[DFT (r2SCAN)] HfIr3 (Pm-3m) (remark: without LO-TO splitting): highest Γ-point phonon frequency = 175 cm^-1
[DFT (PBEsol)] In2NP (#156): theoretical band-gap energy = 0.00 eV
[DFT-LDA] Al3P2As (#156): formation energy = -0.56 eV atom⁻¹
[hybrid DFT (HSE06)] LiAlGe2As4 (I-4): theoretical smallest direct gap = 1.49 eV
[PBE0@PBE] MgHgS2 (#156), ε = +2% along [0001], all other strain components zero: theoretical minimum vertical band gap = 2.299 eV
[DFT (PBEsol)] TlLiO2 (#141): average volume per atom = 11.9 Å3/atom
[at 0 K, r2SCAN] RbCd(NO2)3 (R3): maximum clamped Pockels coefficient r^S = 3.46 pm/V, largest product of refractive index cubed and clamped Pockels coefficient = 15.9 pm/V, maximum clamped electro-optic figure of merit n³r/ε (ε along the field) = 2.73 pm/V
[hybrid DFT (HSE06)] Cs2NaWBr6 (Fm-3m): theoretical smallest direct gap = 3.00 eV
[r2SCAN+rVV10] Ru4Y8N3 (#99): density ρ = 6.75 g/cm^3, E_hull (compound itself excluded from the hull) = 143 meV per atom, cohesive energy = 5.92 eV atom⁻¹, total density of states (TDOS) at E_F = 0.44 per eV per atom
[r2SCAN+rVV10] AtCl4 (#141): magnetic moment = 0.00 μB/atom
[r2SCAN+U+rVV10] InVI3 (R3c): average volume per atom = 35.1 Å3/atom
[DFT (r2SCAN)] SnSi3 (#156), in the unit cell of GeSi3 (remark: doubtful): average DOS within approximately ±0.2 eV of the Fermi level = 0.063 states/eV per atom
[HSE06+D3(BJ)] Be2BiI (P3m1), (11-20) surface, 8.2 Å film (remark: doubtful: the cells may differ in a second way, such as a distortion that only some of them made, so their differences needn't come from the stated change): theoretical band-gap energy = 0.94 eV
[PET-OMAD-S (machine-learned potential)] Si2SnGe (#115): highest phonon frequency at q = 0 for the cell used in the calculation = 372.2 cm^-1, mixing energy relative to SiGe and SiSn in the F-43m structure = 28.26 meV per atom
[DFT (r2SCAN)] YAlB2O6 (#148): theoretical smallest direct gap = 6.22 eV
[DFT (PBE)] CaMg3O4 (Pm-3m): average volume per atom = 11.0 Å3/atom
[DFT (r2SCAN)] ZrCo2Ge (#225): density ρ = 8.51 g/cm^3, cohesive energy = 5.18 eV atom⁻¹, total density of states (TDOS) at E_F = 0.183 per eV per atom
[DFT (r2SCAN)] Al2GaNP2 (#156), -2.25% (0001) biaxial strain, out-of-plane dimension fixed: average distance from each atom to its closest neighbor = 2.127 Å, shortest P–neighbor distance in the first coordination shell = 2.248 Å, longest P–neighbour distance in the first coordination sphere = 2.331 Å
[DFT (r2SCAN)] Bi3Pb3Zr10 (#189): max. atomic moment = 0.09 μB, saturation magnetization = 0.02 T, absolute spin polarisation at the Fermi level = 13 %
[r2SCAN+rVV10] HfBaTeSe2 (#62): lowest optical phonon frequency = 26 cm^-1, highest zone-centre vibrational frequency including the LO shift = 245 cm^-1
[r2SCAN+rVV10] Ga2MgTe2Cl2 (#156): density ρ = 4.25 g/cm^3, E_hull (compound itself excluded from the hull) = 50 meV per atom, cohesive energy = 3.36 eV atom⁻¹
[r2SCAN, for the best-conducting or the mean polarisation] NbSn2S2 (#160), wavelength: 633, thickness: 10: first plasmon energy E_p (best-conducting or mean polarisation) = 4.42 eV
[r2SCAN+rVV10] Bi2PbTe4 (#160): average volume per atom = 34.7 Å3/atom
[DFT (PBE)] AlFe5VSi (#129): theoretical band-gap energy = 0.00 eV
[DFT-LDA] cubic Mg2Si, (110) biaxial strain, ε = -1%: strain energy per atom = 2.137 meV per atom, mean in-plane normal stress in the tension-positive convention = -1.448 GPa
[PBE+D3(BJ)] 2H-TaS2, two-dimensional structure, 5-layer: energy of cleavage = 0.56 J/m²
[PBE+D3(BJ)] TiHf3S8 (#164), two-dimensional structure, layer count 1 (remark: doubtful): energy of cleavage = 0.44 J/m²
[r2SCAN+rVV10, for the best-conducting or the mean polarisation] TaIn2HgSe2 (#187): first plasmon energy E_p (best-conducting or mean polarisation) = 14.53 eV
[DFT (PBEsol)] Ba3In2Ge2 (Immm): electron-phonon resistivity at 300 K along the direction of highest conductivity = 69.73 μΩ-cm, electrical resistivity anisotropy ratio (max/min) = 18.11, resistivity due to phonon scattering at 77 K, calculated with Ziman's formula = 33.21 μΩ-cm, phonon-limited (1/ρ)(dρ/dT) at T = 300 K = 0.34 % per K, Drude relaxation time at 300 K = 7.5 fs, DFT-PBEsol intraband plasma frequency = 2.13 eV
[DFT (r2SCAN)] Ga2Pd3Sr (#191): density ρ = 8.19 g/cm^3, cohesive energy = 4.11 eV atom⁻¹, total density of states (TDOS) at E_F = 0.19 per eV per atom
[r2SCAN+rVV10] Cd2BaAs2 (#164): electron effective mass for density of states calculations = 0.18 m0, electron effective mass in the lightest direction = 0.10 m0, electron effective mass in the heaviest direction = 0.32 m0, splitting between the lowest and next conduction bands at the conduction band minimum = 0.04 eV, m*_DOS,h = 0.46 m0, m_h* along the lightest direction = 0.10 m0
[DFT (PBE)] B1 MgS: average volume per atom = 17.9 Å3/atom [experiment: volume 17.61 Å³/atom (diffraction)]